Computed values

formula  symmetry  case  method  remark  result  experiment
PbTeO3  P41  Ho on Pb's site, in the growth that favours it most  r2SCAN with HSE06 band edges  -  energy of defect formation with the Fermi level at the gap centre 0.64 eV  -
tetragonal CaPdBi<sub>2</sub>  P4/nmm  -  r2SCAN meta-GGA  -  computed energy gap 0.00 eV  -
Ba3Rh(CN)3  P63/m  -  r2SCAN meta-GGA  -  orientation-averaged linear expansion coefficient α(300 K) 10.9 ppm/K; α<sub>L</sub> (full QHA, 300 K) 11.6 ppm/K; mean Gruneisen coefficient γ(300 K) 1.14; rate of pressure rise with temperature at constant volume at room temperature 1.7 MPa/K; relative volume increase due to zero-point motion 0.60 % of volume; volume V at room temperature 21.92 Å³/atom  -
orthorhombic Sr<sub>5</sub>Rh<sub>14</sub>B<sub>10</sub>  Fmmm  -  DFT (PBEsol)  -  plasma frequency ω<sub>p</sub> 2.4 eV; root-mean-square Fermi velocity 0.40 ×10⁶ m/s; ħω_ln 28 meV; root-mean-square phonon energy ħω_2 weighted by electron–phonon coupling 40 meV; EPC constant λ × second moment of the phonon energy ⟨ω²⟩ 260 meV²; energy below which phonons contribute 50% of the EPC constant λ 23 meV  -
HfZrAg  I4mm  -  HISS  -  mean density of states in a window of roughly ±0.2 eV centred on E<sub>F</sub> 0.304 states/eV per atom; ⟨v<sub>F</sub>⟩ 5.758 10⁵ m/s  -
Ag4SbSe  P4/mmm  -  r2SCAN meta-GGA  -  average volume per atom 22.3 Å³/atom  -
tetragonal Cu<sub>3</sub>Te<sub>2</sub>  P4mm  -  r2SCAN meta-GGA  -  Cu 3d contribution to N(E<sub>F</sub>) in states per eV per Cu atom 0.17; Te 5s contribution to N(E<sub>F</sub>) in states per eV per Te atom 0.011; Te 5p contribution to N(E<sub>F</sub>) in states per eV per Te atom 0.59  -
Fr3KF4  Cmmm  -  r2SCAN meta-GGA  -  K-site V<sub>zz</sub> 1.07 ×10²¹ V/m²; potassium electric field gradient (EFG) asymmetry parameter 0.24; magnitude of the K quadrupole coupling constant 1.56 MHz; highest pure quadrupole resonance frequency of potassium 0.786 MHz  -
monoclinic K<sub>2</sub>Fe(CO<sub>3</sub>)(PO<sub>4</sub>)  P2<sub>1</sub>/m  -  HSE06 hybrid DFT  -  largest magnitude of the magnetisation integrated over one Fe-centred atomic sphere 4.03 μ_B  -
hexagonal HfMnGe  P-62m  -  r2SCAN meta-GGA  -  stiffness coefficient c<sub>11</sub> 220 GPa; stiffness coefficient c<sub>12</sub> 54.2 GPa; stiffness coefficient c<sub>13</sub> 92.0 GPa; stiffness coefficient c<sub>33</sub> 200 GPa; stiffness coefficient c<sub>44</sub> 103 GPa  -
monoclinic MnPt<sub>6</sub>Al<sub>5</sub>  C2/m  -  r2SCAN meta-GGA  -  stiffness coefficient c<sub>46</sub> -0.6 GPa  -
rhombohedral LaLuO<sub>3</sub>  R-3  at a temperature of 300 K  r2SCAN meta-GGA  -  percentage ratio of third-order to harmonic forces under classical thermal sampling 15; 4ph percentage of the scattering rate of heat-carrying modes 4; off-diagonal contribution to lattice thermal conductivity in percent 5  -
urea (CH4N2O)  P-421m  at 6 GPa  r2SCAN+D3(BJ)  -  average volume per atom 7.3 Å³/atom  CH4N2O (P-421m) at ambient pressure: volume = 9.11 Å³/atom (293 K, diffraction)
orthorhombic RbCuUSe<sub>3</sub>  Cmcm  -  r2SCAN+rVV10  -  ΔE<sub>hull</sub> 0.0 meV atom⁻¹; crystal binding energy relative to isolated atoms 4.50 eV per atom; crystallographic density D<sub>x</sub> 6.33 g/cc; ΔE<sub>f</sub> with SOC -1.320 eV per atom  -
trigonal KHgZnF<sub>6</sub>  P-31c  -  r2SCAN meta-GGA  -  N(E<sub>F</sub>) including spin-orbit coupling 0.40 per eV per atom  -
α-quartz SiO<sub>2</sub>  P3<sub>2</sub>21  arsenic–vacancy complex (As<sub>Si</sub>–v<sub>Si</sub>)  r2SCAN meta-GGA  As_Si–v_Si(-3) may not be converged; the host may rearrange around v_Si(-2)  binding energy (As<sub>Si</sub>′ + v<sub>Si</sub>′′ -> (As<sub>Si</sub>–v<sub>Si</sub>)′′′, positive means attraction) 2.19 eV  -